{"compound": "monoclinic Tl3MnSn2Se6", "space_group": "#12", "method": "r2SCAN+rVV10", "volume per atom [A^3/atom]": 26.1}
{"compound": "tetragonal Ba2RhN2", "space_group": "#139", "method": "r2SCAN", "volume per atom [A^3/atom]": 22.4}
{"compound": "cubic In4O6F", "space_group": "#215", "method": "r2SCAN+rVV10", "volume per atom [A^3/atom]": 12.5}
{"compound": "tetragonal K4MnS4", "space_group": "#137", "method": "r2SCAN+rVV10", "volume per atom [A^3/atom]": 28.1}
{"compound": "Ruddlesden-Popper Sr2TiO4", "space_group": "I4/mmm", "system": "+1.5% biaxial strain in the (001) plane", "lab value": "unstrained Sr2TiO4 (I4/mmm): volume = 13.58 Å³/atom (diffraction)", "method": "CHGNet 0.3.0 (machine-learned potential)", "volume per atom [A^3/atom]": 14.2}
{"compound": "trigonal Ba3FeNb2O9", "space_group": "#164", "method": "PBEsol", "volume per atom [A^3/atom]": 13.4}
{"compound": "YCdInS4", "space_group": "Imma", "method": "r2SCAN", "volume per atom [A^3/atom]": 24.4}
{"compound": "rhombohedral CaLa2Ni9", "space_group": "#166", "method": "r2SCAN", "volume per atom [A^3/atom]": 14.8}
{"compound": "Ba2YGeS5", "space_group": "Cmc21", "method": "r2SCAN+rVV10", "volume per atom [A^3/atom]": 26.4}
{"compound": "rhombohedral CBiO3", "space_group": "#166", "method": "r2SCAN+rVV10", "volume per atom [A^3/atom]": 13.3}
{"compound": "MgHgSe2", "space_group": "Pmn21", "method": "PBEsol", "volume per atom [A^3/atom]": 27.5}
{"compound": "cubic ReO3", "space_group": "#221", "lab value": "volume = 13.02 Å³/atom (diffraction)", "method": "vdW-DF", "volume per atom [A^3/atom]": 13.8}
{"compound": "CsHgBr2F", "space_group": "P21/m", "method": "r2SCAN+rVV10", "volume per atom [A^3/atom]": 29.8}
{"compound": "triclinic Tl2(HF2)2F", "space_group": "#2", "method": "r2SCAN", "volume per atom [A^3/atom]": 15.5}
{"compound": "Cu0.125Ag0.875GaSe2", "space_group": "I-42d", "system": "random alloy", "method": "r2SCAN", "volume per atom [A^3/atom]": 24.5}
{"compound": "rhombohedral MgAcGeBr", "space_group": "#166", "system": "under 1 GPa", "method": "MACE-MPA-0+D3(BJ) (machine-learned potential)", "volume per atom [A^3/atom]": 28.6}